Computed values

Q: What does r2SCAN+rVV10 give for orthorhombic BaSb2O4 (#60)?
A: The formation energy from the elements is -1.97 eV/atom.

Q: What does DFT (PBEsol) give for monoclinic Ta2AsP (#7)?
A: The formation energy from the elements is -0.79 eV/atom.

Q: What does r2SCAN+rVV10 give for rhombohedral CrCsF6 (#148)?
A: The formation energy from the elements is -2.75 eV/atom.

Q: What does DFT (r2SCAN) give for triclinic Co2NiCa4O9 (#1)?
A: The formation energy from the elements is -2.20 eV/atom.

Task: estimate the r2SCAN+U result for monoclinic MnCoNd2O6 (#14).
Answer: formation energy from the elements -2.80 eV/atom

Q: What does DFT (r2SCAN) give for tetragonal In2LiSbS2 (#119)?
A: The formation energy from the elements is -0.75 eV/atom.

Q: What does MACE-MPA-0 (machine-learned potential) give for tetragonal Cu2CoMo (#99)?
A: The formation energy from the elements is 0.14 eV/atom.

Task: estimate the r2SCAN+rVV10 result for cubic AgYTe2 (#227).
Answer: formation energy from the elements -1.02 eV/atom

Q: What does DFT (r2SCAN) give for trigonal Hg2Ti6B (#164)?
A: The formation energy from the elements is -0.20 eV/atom.

Task: estimate the hybrid DFT (HSE06) result for triclinic CoBiF6 (#2).
Answer: formation energy from the elements -2.33 eV/atom

Q: What does DFT (r2SCAN) give for triclinic AlSrSbTe4 (#2)?
A: The formation energy from the elements is -0.75 eV/atom.

Task: estimate the DFT (PBEsol) result for tetragonal Pd2CsP2 (#139).
Answer: formation energy from the elements -0.50 eV/atom

Q: What does DFT (PBE) give for cubic PtV3 (#221)?
A: The formation energy from the elements is -0.24 eV/atom.

Task: estimate the r2SCAN+rVV10 result for beta-CaB2H8 (#84).
Answer: formation energy from the elements -0.40 eV/atom

Q: What does r2SCAN+rVV10 give for monoclinic WCs2S4 (#6)?
A: The formation energy from the elements is -1.19 eV/atom.

Q: What does DFT (r2SCAN) give for CuZnGe (F-43m)?
A: The formation energy from the elements is 0.03 eV/atom.

Q: What does r2SCAN+U+rVV10 give for tetragonal CoCs3Cl5 (#140)?
A: The formation energy from the elements is -1.93 eV/atom.

Q: What does r2SCAN+rVV10 give for tetragonal NiNaSe (#129)?
A: The formation energy from the elements is -0.60 eV/atom.

Task: estimate the r2SCAN+D4 result for GaNbOCl5 (P-1).
Answer: formation energy from the elements -1.69 eV/atom

Task: estimate the r2SCAN+rVV10 result for trigonal Sn2SrSe3 (#164).
Answer: formation energy from the elements -1.04 eV/atom

Q: What does DFT (r2SCAN) give for hexagonal VNb2CN2 (#187)?
A: The formation energy from the elements is -0.92 eV/atom.

Q: What does AM05 give for hexagonal MoZr2N (#194) (remark: doubtful: it includes the strain energy of another functional's geometry)?
A: The formation energy from the elements is -0.80 eV/atom.

Task: estimate the DFT (r2SCAN) result for orthorhombic Bi4Ti3Pr (#69).
Answer: formation energy from the elements -0.52 eV/atom

Task: estimate the r2SCAN+rVV10 result for cubic Ru6Sc2C (#225).
Answer: formation energy from the elements -0.20 eV/atom

Task: estimate the MACE-MPA-0+D3(BJ) (machine-learned potential) result for tetragonal YOI (#129).
Answer: formation energy from the elements -3.03 eV/atom

Task: estimate the DFT (r2SCAN) result for triclinic CaLiC2N (#1).
Answer: formation energy from the elements -0.48 eV/atom

Task: estimate the r2SCAN+rVV10 result for BaSr2Cl6 (P-3m1).
Answer: formation energy from the elements -2.95 eV/atom

Task: estimate the DFT (r2SCAN) result for hexagonal ZnMo2N (#194).
Answer: formation energy from the elements -0.16 eV/atom

Task: estimate the DFT (r2SCAN) result for trigonal SnCo3MnV (#164).
Answer: formation energy from the elements -0.14 eV/atom

Q: What does DFT (PBE) give for rhombohedral AlV2B6 (#166)?
A: The formation energy from the elements is -0.49 eV/atom.

Task: estimate the DFT (PBE) result for monoclinic Mn2Sr2N3 (#15).
Answer: formation energy from the elements -0.58 eV/atom

Q: What does MS2 give for rock salt BP?
A: The formation energy from the elements is 0.76 eV/atom.
Experiment gives BP (F-43m) a formation enthalpy of -115 kJ/mol (from β-rhombohedral boron and white phosphorus, at 298 K, by fluorine combustion calorimetry).